Simulation summary

Formula	Functional	Mean linear thermal expansion coefficient at 300 K [10⁻⁶/K]	Mean Grüneisen parameter at 300 K	Heat capacity at constant pressure at 300 K [J/(mol K)]	Entropy at 298.15 K [J/(mol K)]	experiment
bcc V	PBEsol	8.063	1.539	24.59	30.00	linear thermal expansion coefficient 8.3 10⁻⁶/K (286 to 373 K), Grüneisen parameter 1.29 (at normal volume (V/V0 = 1)), heat capacity 24.9 J/(mol K) (bcc, 293 K), standard entropy 28.9 J/(mol K) (bcc, 298 K)
fcc Pb	PBEsol	22.74	2.348	26.34	62.03	linear thermal expansion coefficient 29 10⁻⁶/K (fcc, 273 to 373 K), Grüneisen parameter 2.65 (298 K, from compiled expansion), heat capacity 26.9 J/(mol K) (face-centered cubic), standard entropy 15.5 cal/(mol K) (298 K, heat capacity integration)